Calculated properties

## Ta2O5 (space group Pmmn), Ce substituting for Ta, 12.5% Ce
HSE06 results
calculated maximum bandgap in the neighbourhood of the Fermi energy: 2.705 eV
calculated electronic gap between occupied and empty levels: 0.000 eV
measured: Ta2O5 (phase not stated): band gap = 4.0 eV (n-type)

## SrGeBr4 (space group C2, #5), Ge-site Li (Li_Ge), 1 of 6 replaced
rVV10 results
calculated maximum bandgap in the neighbourhood of the Fermi energy: 2.508 eV
calculated electronic gap between occupied and empty levels: 0.047 eV

## tetragonal perovskite KNbO3, O-site Se (Se_O) (next to 2 Nb), 1 of 24 replaced
HSE06 results
calculated maximum bandgap in the neighbourhood of the Fermi energy: 1.665 eV
calculated electronic gap between occupied and empty levels: 1.665 eV

## InGa5Al2N8 (space group P3m1), neutral Cu interstitial, 48-atom cell
r2SCAN results
remark: doubtful
calculated maximum bandgap in the neighbourhood of the Fermi energy: 0.832 eV

## orthorhombic CaSnO3
DD-r²SCANH results
calculated maximum bandgap in the neighbourhood of the Fermi energy: 5.390 eV
calculated electronic gap between occupied and empty levels: 5.390 eV
measured: band gap = 4.4 eV (orthorhombic perovskite)

## rhombohedral LaAlO3 (space group R-3c, #167), Al-site C (C_Al), 1 of 8 replaced
HSE06 results
remark: doubtful
calculated maximum bandgap in the neighbourhood of the Fermi energy: 2.345 eV
measured: undoped LaAlO3 (R-3c): band gap = 5.6 eV (single crystal, optical measurement)

## LiCaSb (space group Pnma, #62), neutral Sb interstitial (Sb_i), 24-atom supercell
r2SCAN results
calculated maximum bandgap in the neighbourhood of the Fermi energy: 0.287 eV
calculated electronic gap between occupied and empty levels: 0.000 eV

## ScMnO3 (space group P2_1/c, #14)
LDA results
remark: not the ground state
calculated maximum bandgap in the neighbourhood of the Fermi energy: 0.496 eV
calculated electronic gap between occupied and empty levels: 0.496 eV

## MgCu2SiSe3Te (space group Cm, #8), Si-site Ge (Ge_Si), 1 of 4 replaced
r2SCAN results
calculated maximum bandgap in the neighbourhood of the Fermi energy: 0.805 eV
calculated electronic gap between occupied and empty levels: 0.805 eV

## SrPbTi2O6 (space group C2/m), neutral O vacancy (site 1 of 6), 40-atom cell
HSE06 results
calculated maximum bandgap in the neighbourhood of the Fermi energy: 2.356 eV
calculated electronic gap between occupied and empty levels: 1.335 eV
measured: Pb0.5Sr0.5TiO3 (alloy): optical gap = 3.55 eV (film)

## Ti2Pd2InSb (space group Fdd2)
HSE06 results
calculated maximum bandgap in the neighbourhood of the Fermi energy: 0.735 eV
calculated electronic gap between occupied and empty levels: 0.735 eV

## delafossite CuAlO2 (space group R-3m, #166), Al-site W (W_Al), 1 of 13 replaced
HLE16 results
calculated maximum bandgap in the neighbourhood of the Fermi energy: 1.393 eV
calculated electronic gap between occupied and empty levels: 1.393 eV

## SiSSe (space group Cmmm, #65)
LDA results
calculated maximum bandgap in the neighbourhood of the Fermi energy: 1.863 eV
calculated electronic gap between occupied and empty levels: 1.863 eV

## Rb2MnHgCl6 (space group R-3)
HISS results
remark: not the ground state
calculated maximum bandgap in the neighbourhood of the Fermi energy: 2.368 eV
calculated electronic gap between occupied and empty levels: 2.368 eV
maximum atom-resolved spin moment: 4.625 Bohr magnetons

## Cs2NaVO4 (space group P2_1/m, #11)
HSE06 results
calculated maximum bandgap in the neighbourhood of the Fermi energy: 5.578 eV
calculated electronic gap between occupied and empty levels: 5.578 eV

## CuC4NH3I (space group P-1, #2), Cu-site Ag (Ag_Cu), 1 of 4 replaced
HSE06+D3(BJ) results
calculated maximum bandgap in the neighbourhood of the Fermi energy: 2.058 eV
calculated electronic gap between occupied and empty levels: 2.058 eV
measured: undoped CuC4NH3I (P-1): band gap = 2.28 eV (powder, diffuse reflectance)

## Zn4SnGeO8 (space group I-4m2, #119), Zn-site Bi (Bi_Zn), 1 of 8 replaced
r2SCAN results
calculated maximum bandgap in the neighbourhood of the Fermi energy: 1.345 eV
calculated electronic gap between occupied and empty levels: 0.000 eV

## Ga2SnI6 (space group R3, #146), Sn-site In (In_Sn), 1 of 4 replaced
DD-PBE0 results
calculated maximum bandgap in the neighbourhood of the Fermi energy: 1.547 eV
calculated electronic gap between occupied and empty levels: 1.123 eV
total spin moment per cell: 1 Bohr magnetons
maximum atom-resolved spin moment: 0.340 Bohr magnetons

## 8H-SiC
B3PW91 results
calculated maximum bandgap in the neighbourhood of the Fermi energy: 3.162 eV
calculated electronic gap between occupied and empty levels: 3.162 eV
measured: band gap = 2.86 eV (8H, indirect, exciton gap)

## Ag3PS4 (space group Pmn21), In substituting for Ag (site 1 of 2), 1 in 12
TPSSh results
calculated maximum bandgap in the neighbourhood of the Fermi energy: 2.239 eV
calculated electronic gap between occupied and empty levels: 2.239 eV
measured: undoped Ag3PS4 (Pmn21): band gap = 2.43 eV (powder, diffuse reflectance)

## Ca2CdSbBi (space group Cmc2_1, #36), neutral Cd-site vacancy (V_Cd), 30-atom supercell
HSE06 results
calculated maximum bandgap in the neighbourhood of the Fermi energy: 0.446 eV
calculated electronic gap between occupied and empty levels: 0.000 eV

## InAl4AsSb4 (space group R3m, #160), In-site Mg (Mg_In), 1 of 4 replaced
HSE06 results
remark: doubtful
calculated maximum bandgap in the neighbourhood of the Fermi energy: 0.424 eV
total spin moment per cell: 0.000 Bohr magnetons
maximum atom-resolved spin moment: 0.000 Bohr magnetons

## CsK2Br3 (space group P-3m1, #164), Br-site Se (Se_Br) (next to 6 K), 1 of 12 replaced
r2SCAN results
calculated maximum bandgap in the neighbourhood of the Fermi energy: 2.968 eV
calculated electronic gap between occupied and empty levels: 0.819 eV

## B1 SrO, Sr-site Bi (Bi_Sr), 1 of 16 replaced
TPSS results
remark: doubtful: the moment doesn't fit the electron count, so bands are partly filled on this k-mesh
calculated maximum bandgap in the neighbourhood of the Fermi energy: 2.982 eV
calculated electronic gap between occupied and empty levels: 0.000 eV
measured: undoped SrO (rocksalt, Fm-3m): band gap = 6.1 eV (powder, O K-edge XES and XAS)

## MgCdS2 (space group P-4m2, #115)
HSE06 results
calculated maximum bandgap in the neighbourhood of the Fermi energy: 3.153 eV
calculated electronic gap between occupied and empty levels: 3.153 eV

## Cd4HgZnTe6 (space group R3, #146), Te-site Bi (Bi_Te) (next to 4 Cd), 1 of 12 replaced
HSE06 results
remark: doubtful: a missing or small moment may come from starting with too little spin, or none
calculated maximum bandgap in the neighbourhood of the Fermi energy: 0.720 eV
total spin moment per cell: 0.000 Bohr magnetons
maximum atom-resolved spin moment: 0.000 Bohr magnetons

## HfNb3O6 (space group R-3), Y substituting for Hf, 1 in 4
DD-RSH-CAM results
calculated maximum bandgap in the neighbourhood of the Fermi energy: 1.404 eV
calculated electronic gap between occupied and empty levels: 0.714 eV
maximum atom-resolved spin moment: 0.155 Bohr magnetons

## Pb2CdSeTe2 (space group P3m1, #156)
HSE06 results
calculated maximum bandgap in the neighbourhood of the Fermi energy: 0.729 eV
calculated electronic gap between occupied and empty levels: 0.729 eV

## chalcopyrite MgGeAs2, Mg-site Ag (Ag_Mg), 1 of 10 replaced
LDA results
calculated maximum bandgap in the neighbourhood of the Fermi energy: 0.373 eV
calculated electronic gap between occupied and empty levels: 0.000 eV

## Ba2P7I (space group P2_1/m, #11), neutral P-site vacancy (V_P) (site 5 of 5), 40-atom supercell
MN15 results
calculated maximum bandgap in the neighbourhood of the Fermi energy: 2.992 eV
calculated electronic gap between occupied and empty levels: 2.992 eV
total spin moment per cell: 1 Bohr magnetons
maximum atom-resolved spin moment: 0.318 Bohr magnetons

## KAgF6 (space group R-3m, #166), Ag-site Cd (Cd_Ag), 1 of 4 replaced
HSE06 results
calculated maximum bandgap in the neighbourhood of the Fermi energy: 0.909 eV
calculated electronic gap between occupied and empty levels: 0.712 eV
total spin moment per cell: 3 Bohr magnetons
maximum atom-resolved spin moment: 0.417 Bohr magnetons

## RbTaP2O8 (space group C2/m, #12), O-site N (N_O) (site 2 of 3), 1 of 24 replaced
PBEsol results
remark: doubtful
calculated maximum bandgap in the neighbourhood of the Fermi energy: 1.571 eV